Simulation summary

SrHg4F12 (space group Im-3) by DFT-HSE06 -> computed bandgap energy 0.00 eV
trigonal bismuth aluminum tungsten oxide BiAlWO₆ (space group P31c, no. 159) by DFT-r2SCAN -> computed bandgap energy 2.49 eV
U4WMo (space group P6/mmm) by DFT (LDA) -> computed bandgap energy 0.00 eV
monoclinic SnGeS₃ (space group C2/m, no. 12) by DFT-HSE06 -> computed bandgap energy 2.38 eV [experiment: SnGeS3 (P21/c): band gap 2.23 eV]
Ruddlesden-Popper Ba₃Zr₂S₇ (space group I4/mmm, no. 139) by DFT-HSE06 -> computed bandgap energy 1.24 eV [experiment: Ba3Zr2S7 (P42/mnm): band gap 1.28 eV (single crystal, 295 K, photoluminescence peak)]
KMnVTe3 (space group P21/m) by DFT-HSE06 -> computed bandgap energy 0.29 eV
Na2MgZnAs2 (space group P-4m2) by DFT-HSE06 -> computed bandgap energy 1.06 eV
Hf3As2Se9 (space group P31m) by TASK -> computed bandgap energy 0.84 eV